DFT results

## PdHf (P2_1/m)
MACE-MPA-0 (machine-learned potential) results
atomic volume: 18.7 Å3/atom

## SrLiSb (P-6m2)
HISS+SOC results
θ_D from the mean sound velocity: 260.6 K

## InGa2AlN2P2 (P1)
MACE-MPA-0 (machine-learned potential) results
atomic volume: 16.6 Å3/atom

## Rh3Se8 (R-3)
r2SCAN results
atomic volume: 19.8 Å3/atom
experiment: volume = 19.54 Å³/atom (diffraction)

## alpha-V2O5 (Pmmn), at 300 K
r²SCAN+rVV10 results
lattice thermal conductivity κ_L of an individual 100 nm crystallite along the a axis: 8.5 W m-1 K-1
intragranular κ_lat along the b axis (grain size 100 nm): 4.2 W m-1 K-1
κ_L ∥ c (within one 100 nm grain): 3.1 W m-1 K-1

## Sb2Te2Se on GaSe
r²SCAN+rVV10 with HSE06 band edges results
barrier height for electrons going from the bottom layer to the top layer: -1.06 eV

## La6C2N (C2/m)
r²SCAN+rVV10 results
La-5d N(E_F) per eV per La atom: 0.75
La-4f N(E_F) per eV per La atom: 0.079
C-2p N(E_F) per eV per C atom: 0.11
N-2p N(E_F) per eV per N atom: 0.070

## Ti2Si2O7 (C2/m)
r²SCAN+U results
electron effective mass along b: 8.9 mₑ
electron mass 5° off the c-axis: 9.8 mₑ
effective electron mass at 5° to the a* axis: 13 mₑ